Computed values

Within DFT-r2SCAN, SrBaCs2Te2F2 [P4mm, tetragonal] (at 3 GPa) is found to have a volume of 30.3 Å^3/atom. Within optB86b-vdW, MgNi2IrB [P4/mmm, tetragonal] is found to have a volume of 12.2 Å^3/atom. Pt2Ca3Ge2 [Pbcm, orthorhombic] was studied in DFT-r2SCAN, where its volume equals 21.9 Å^3/atom. FeRuCaP2 [I-4m2, tetragonal] was studied in vdW-DF2, where its volume equals 17.3 Å^3/atom. TiGeP2O [Cc, monoclinic] was studied in LAK, where its volume equals 22.3 Å^3/atom. SrFePtP2 [I-4m2] was studied in DFT-PBEsol, where its volume equals 17.3 Å^3/atom. Within PET-OMAD-S (machine-learned potential), In2SbTe [P4/mmm] is found to have a volume of 28.1 Å^3/atom. Within DFT-r2SCAN, ScGdS3 [Pnma, orthorhombic] is found to have a volume of 21.6 Å^3/atom. Measurements on ScGdS3 (Pnma) find a volume of 21.24 Å³/atom (diffraction). InGe3N3 [R-3] was studied in DFT-r2SCAN, where its volume equals 19.0 Å^3/atom. Sn2Pb5Se2Te5 [R3m, rhombohedral] was studied in DFT-PBEsol, where its volume equals 31.3 Å^3/atom. Within DFT-r2SCAN, InPdSr4 [C2/c, monoclinic] is found to have a volume of 38.5 Å^3/atom. CaSr2GeO [P4/mmm, tetragonal] was studied in r²SCAN+rVV10, where its volume equals 23.8 Å^3/atom. Pd2Sr3As4 [C2/m, monoclinic] was studied in DFT-r2SCAN, where its volume equals 23.9 Å^3/atom. Within GAM, GaHg2CuTeS3 [P1, triclinic] is found to have a volume of 26.3 Å^3/atom. AlBAs2 [P-4m2, tetragonal] ([001] axis strained uniaxially by -1.6%) was studied in PET-OMat-S (machine-learned potential), where its volume equals 18.4 Å^3/atom. Within DFT-r2SCAN, In3IrLa8 [P63mc, hexagonal] is found to have a volume of 32.1 Å^3/atom.